DFT results

Ag5Sr (space group F-43m, no. 216), at 1.5 GPa
functional: r²SCAN
remark: without LO-TO splitting
maximum zone-center phonon frequency (no LO-TO splitting): 224 cm^-1

ErTmAu2 (space group P21/m)
functional: r²SCAN
bulk modulus B0: 97 GPa

Rb2Te5 (space group C2/m, no. 12), mobile electrons
functional: HSE06 + SOC
absolute Seebeck coefficient S(T = 300 K) at doping level N = 1e+18 cm⁻³: -521 μV K⁻¹
absolute Seebeck coefficient S(T = 300 K) at doping level N = 1e+19 cm⁻³: -328 μV K⁻¹
absolute Seebeck coefficient S(T = 300 K) at doping level N = 1e+20 cm⁻³: -162 μV K⁻¹
absolute Seebeck coefficient S(T = 300 K) at doping level N = 1e+21 cm⁻³: -40 μV K⁻¹

O8V2Zn3 (space group P-1, no. 2)
functional: CHGNet 0.3.0 (machine-learned potential)
bulk modulus B0: 41 GPa
measured: O8V2Zn3 (kagome staircase): bulk modulus 120 GPa (powder, 298 K, XRD compression)

AlS3Y (space group Pnma, no. 62)
functional: r²SCAN
remark: without LO-TO splitting
maximum zone-center phonon frequency (no LO-TO splitting): 377 cm^-1

cubic CZr, +1.5% biaxial strain in the (110) plane
functional: LDA
lowest Γ-point phonon frequency excluding acoustic modes (imaginary reported as negative): 414.7 cm^-1

HfAl4C4 (space group P-3m1), neutral Al vacancy, site 2d at 1/3 2/3 0.55, Al-rich
functional: r²SCAN
unrelaxed defect formation energy: 6.42 eV

GeS (space group P2_1/m, no. 11)
functional: r2SCAN+rVV10
splitting of the top two valence bands: 1.59 eV

CuAuO2 (space group I4122)
functional: r²SCAN
principal EFG component Vzz at the Cu site: 3.13 ×10²¹ V/m²
EFG asymmetry parameter η at the Cu site: 0.21
absolute value of eQV_zz/h at the copper nucleus: 16.7 MHz
highest pure quadrupole resonance frequency of copper: 8.39 MHz
principal EFG component Vzz at the O site: -5.23 ×10²¹ V/m²
EFG asymmetry parameter η at the O site: 0.55

NiScZn (space group Cmcm, no. 63)
functional: r²SCAN
hyperbolic bandwidth: 0.00 eV
avg. Im ε_inter for λ from 800 to 2500 nm: 30

LiBaLaSe3 (space group Cmcm)
functional: r2SCAN+rVV10
me*: 0.53 m_e

La2O7Zr2 pyrochlore(211)
functional: r²SCAN
surface energy per unit area: 1.7 J m-2

Sr3SiO5 (space group I4/mcm), (112) surface
functional: r²SCAN
remark: on (112), C next to Sr, H to O
EFS(CH4 dissociation, adjacent fragments, r²SCAN): -0.23 eV

AuBa4N (space group Cmcm, no. 63)
functional: r²SCAN
remark: metallic, and in good metals electrons carry most of the heat
Pugh's ductility index (B/G): 2.26
longitudinal speed of sound: 2.17 km s⁻¹
S-wave velocity VS: 1.15 km s⁻¹
average speed of sound: 1.28 km s⁻¹
θD: 110 K
minimum lattice thermal conductivity: 0.21 W/mK

AlCu (space group Cmcm, no. 63)
functional: r²SCAN
cell volume per atom: 13 Å3/atom
measured: AlCu (C2/m): volume 14.03 Å³/atom (diffraction)

FeGaRhTi (space group F-43m, no. 216)
functional: r²SCAN
average on-site force constant of Ti: 185 N/m
average on-site force constant of Fe: 163 N/m
average on-site force constant of Rh: 219 N/m
average on-site force constant of Ga: 163 N/m

La4CoN (space group C2/m)
functional: r2SCAN+rVV10
density of states at the Fermi level: 0.73 per eV per atom

Ba5O2P2 (space group Ima2, no. 46)
functional: r2SCAN + SOC
undoped thermopower S at 900 K with relaxation time inversely proportional to the DOS: -796 μV K⁻¹

hexagonal YCuO2(11-20) deposited on trigonal Te(10-10)
functional: r2SCAN+rVV10
work per unit area to separate the interface into two free surfaces: 0.49 J m-2
minimum atom–atom distance between film and substrate: 2.75 angstrom
interfacial dipole: -0.45 eV

IrPt2Sc5 (space group Pbam, no. 55)
functional: r²SCAN
DOS at EF with SOC: 0.63 per eV per atom
cohesive energy with SOC: 5.60 eV atom⁻¹

Au2Pb/4H-SiC(0001)
functional: r²SCAN
interfacial energy: 1.31 J m-2

AuClO3Se (space group P-1, no. 2), F_O defect, site 2i at 0.34 0.65 0.05
functional: HSE06
(+1/0) level relative to the valence band maximum: 1.66 eV
(+1/0) level's depth below the conduction band minimum: 1.09 eV
(0/-1) level relative to the valence band maximum: 2.71 eV
(0/-1) level's depth below the conduction band minimum: 0.04 eV

ScTiIrGa (space group P4mm)
functional: r²SCAN
calculated band gap including spin-orbit coupling: 0.00 eV

HfSb6Sc5 (space group C2/m, no. 12)
functional: r2SCAN+rVV10
centre of gravity of the occupied Sb 5p states with respect to the Fermi energy: -2.98 eV